First-principles data

Crystal  Symmetry  System  experimental value  Method  Remark  Result
ytterbium dihydride  P63/mmc  -  -  DFT-r2SCAN  -  states at the Fermi level 0.13 per eV per atom
AlIn3N3P  P3m1  -  -  HISS+SOC  -  density of states within about 0.2 eV of the Fermi level 0.046 states/eV per atom
Mn4TiHf  F-43m  without spin polarization  -  DFT-r2SCAN  -  theoretical band gap 0.00 eV
SnAuSb2  Cmmm  at a pressure of 2 GPa  -  DFT-HSE06  -  volume 24.9 Å³/atom
disodium cyanamide  C2/m  -  -  DFT-r2SCAN  -  elastic constant (C44) 15.4 GPa; elastic constant (C55) 23.8 GPa; elastic constant (C66) 31.0 GPa; elastic constant (C15) -2.5 GPa; elastic constant (C25) -0.4 GPa; elastic constant (C35) 31.6 GPa
MgYAlGe2  P3m1  (11-20) surface, 6.4 Å film  -  MVS  -  theoretical smallest direct gap 0.356 eV
Pd3Ca2Ge  R-3m  (0001) facet, top layer a half-occupied layer of Ge, then Ca  -  DFT-r2SCAN  -  outer atoms move out from slab middle (Ge) -0.22 Å
CuRuLa2  P21/m  -  -  DFT-r2SCAN  -  electrons per atom (filled shells, Cu 3d) 9.7; band centre from the Fermi level (filled shells, Cu 3d) -3.29 eV
MgBaGe  P4/nmm  -  -  DFT-r2SCAN  -  rms displacement along one axis at 0 K (Ba) 0.042 Å; rms displacement along one axis at 0 K (Mg) 0.060 Å; rms displacement along one axis at 0 K (Ge) 0.045 Å
Zr4AlC2  Cmcm  -  -  DFT-r2SCAN  -  density 5.89 g/cm³; energy above competing phases 62 meV/atom; cohesive energy 6.67 eV/atom; states at Fermi level 0.45 per eV per atom
MgFeVMo3O14  P21  -  -  r2SCAN+U  -  electron mass (along b) 8.8 m_e; electron mass (along [101]) 15 m_e
AlB2-type CrB2  P6/mmm  -  bulk modulus = 230 GPa (powder, high-pressure X-ray diffraction)  DFT-r2SCAN  -  bulk modulus 245 GPa
CuK2C2O6  Fdd2  -  volume = 14.11 Å³/atom (diffraction)  DFT-r2SCAN  -  volume 14.0 Å³/atom
TlGaSe2O8  C2/m  -  -  DFT-r2SCAN  -  theoretical band gap 3.69 eV
Zn2Sn2AsP3  C2  -  -  r2SCAN+SOC  The undoped crystal's own electrons and holes change the coefficient by 10 μV/K or more up to 10¹⁸ per cm³ at 900 K, and the second set's often at heavier doping and lower temperature too. Those values hang on the gap, and on giving electrons and holes the same relaxation time. r2SCAN usually makes a gap too narrow. HSE06 gives these bands a gap of 1.37 eV  undoped conductivity over relaxation time (600 K) 0.00028 ×10¹⁸ per Ω m s; undoped conductivity over relaxation time (900 K) 0.013 ×10¹⁸ per Ω m s
AgZr4Mg  P4/mmm  -  -  DFT-r2SCAN  -  shear modulus 28.7 GPa; Young's modulus 76.0 GPa; Poisson ratio 0.33; density 6.17 g/cm³; hydrostatic bulk modulus 72.7 GPa; universal anisotropy index 4.6
non-crystalline Ta-Hf-O (cation ratio Ta:Hf = 71:29)  -  -  -  r2SCAN with HSE06's shift  a learned potential made the glass  theoretical Tauc gap 4.695 eV; refractive index at 633 nm 2.121
wurtzite gallium nitride  P63mc  C substitutional on Ga paired with an interstitial F atom  -  DFT-HSE06  C_Ga–F_i(+2) can rearrange into a lower defect; C_Ga–F_i can rearrange into a lower defect; F_i can rearrange into a lower defect  binding energy (positive if they attract) (C_Ga(+1) + F_i(+1) → C_Ga–F_i(+2)) 1.16 eV
CuNi2Ta  Pmmm  in the unit cell of TaPt2Cu  -  DFT-HSE06  -  lowest optical phonon at the zone centre (negative if imaginary) 61.46 cm⁻¹
Al3NdCaO7  Cmm2  -  -  r2SCAN, at 300 K with vibrations  -  volume at 300 K with vibrations by r2SCAN 12.96 Å³ per atom
Fe8BeCu3O16  C2  -  -  r2SCAN+U  -  shear modulus 69 GPa; Young's modulus 184 GPa
SnLiNaAs2  C2/m  -  -  r2SCAN+rVV10  -  quadrupole coupling size (Li) 0.083 MHz; highest NQR line (Li) 0.047 MHz; field gradient Vzz (Sn) 6.17 ×10²¹ V/m²; field gradient's asymmetry (Sn) 0.51
β-In0.25Al0.75GaO3/β-Ga2O3 interface grown on β-Al1.25Ga0.75O3(010)  -  -  -  a dielectric-dependent hybrid+SOC  -  electron barrier from the first layer into the second -0.514 eV; theoretical first layer's gap 5.682 eV; theoretical second layer's gap 5.260 eV
CdPtSr  Pnma  (101) facet  -  DFT-r2SCAN  -  surface energy 0.77 J/m2
W2Ru3Ni  Cm  +2.4% biaxial strain in the (100) plane  -  DFT-HSE06  -  density of states within about 0.2 eV of the Fermi level 0.737 states/eV per atom; energy relative to the unstrained cell 19.86 meV/atom; mean in-plane stress, positive in tension 9.877 GPa
BiPd5Se2  -  Sb substitutional on Bi in a sheet, 1 of 4 replaced  -  optB88-vdW  doubtful: it includes the strain energy of another functional's geometry  substitution energy -0.39 eV
α-tellurium dioxide  P41212  uniaxially strained by -1% along [001]  unstrained TeO2 (P41212): volume = 14.66 Å³/atom (diffraction)  SevenNet-0 (machine-learned potential)  -  volume 15.7 Å³/atom
Ge3Te2Se  P3m1  (10-10) facet, top layer a half-occupied layer of GeTe, then GeSe, from the bulk band edges  -  DFT-HSE06  -  surface electron affinity 4.01 eV
Ir7Fe  Fm-3m  -  -  DFT-r2SCAN  -  bulk modulus 345 GPa
Sr2NiO4  I4/mmm  spins alternating (001) planes  -  DFT-r2SCAN  -  density of states within about 0.4 eV of the Fermi level 0.846 states/eV per atom; largest spin moment on one atom 0.427 μB
InRh5Fe4  P4/mmm  -  -  DFT-r2SCAN  -  theoretical band gap 0.00 eV
Ti5O2  C2/m  -  -  DFT-r2SCAN  -  shear modulus 100 GPa; Young's modulus 254 GPa